DFT results

## PtRh [R-3m]
revPBE results
ΔHf: 0.00 eV per atom

## TiCd [P4/nmm], +1% biaxial strain in the (001) plane
DFT (r2SCAN) results
volume: 18.9 Å^3/atom
experimental value: unstrained TiCd (P4/nmm): volume = 18.88 Å³/atom (diffraction)

## ZrMn4Ga2Sn [I4/mmm]
r2SCAN+rVV10 results
net magnetic moment μ: 1.55 μB per atom

## NdSeCl [Pnma]
DFT-PBE results
density: 5.86 g/cc
energy relative to competing phases: 31 meV per atom

## LaBi2O4I [P4/mmm]
DFT (r2SCAN) results
Fröhlich αe: 1.36
large electron polaron binding energy: 53.3 meV
hole Fröhlich coupling constant α: 3.29
binding energy of the large hole polaron: 130.3 meV
average LO phonon energy: 39 meV
high-frequency dielectric constant ε∞ used in the polaron model: 6.07

## KBaLaVO5 [P4/n]
DFT (r2SCAN) results
net magnetic moment μ: 0.00 μB per atom

## Pt2Ga2Sn [P6_3/mmc]
DFT (r2SCAN) results
net magnetic moment μ: 0.00 μB per atom

## Tl2HgO2 [Pnnm]
r2SCAN+rVV10 results
net magnetic moment μ: 0.00 μB per atom

## Zr8Fe4B [Fd-3m], u: 6.9, double counting: fixed, kelvin: 600
PBEsol+DMFT at 600 K with U = 6.9 eV and a fixed double counting results
relative DMFT spectral weight of the magnetic ions at the poorer gap edge (taken as 0 for no gap or a gap set by a wide band): 0.0 %

## MoRh(11-20) [P-6m2], 5.5 Å film
DFT-PBE results
electron work function: 4.44 eV

## Cr4CoGaSi2 [I4/mcm]
DFT (r2SCAN) results
largest atomic magnetic moment: 2.59 μB
volume magnetization μ0M: 0.00 T
magnitude of the spin polarization at the Fermi level: 0.0 %
E(lowest non-FM order) − E(FM): -184 meV per magnetic atom

## KScSe2 [R-3m], gap: own, wavelength: 589, thickness: 500
r2SCAN+rVV10 results
theoretical offset of the absorption edge above Eg: 0.65 eV
theoretical Kane energy parameter of the lowest vertical band-to-band transition: 2.01 eV
difference in optical absorption threshold between polarizations: 0.34 eV
abs. coeff. (589 nm): 0.00 per μm
photovoltaic efficiency limit for an absorber thickness of 500 nm: 10.2 %
refractive index at a wavelength of 589 nm: 2.94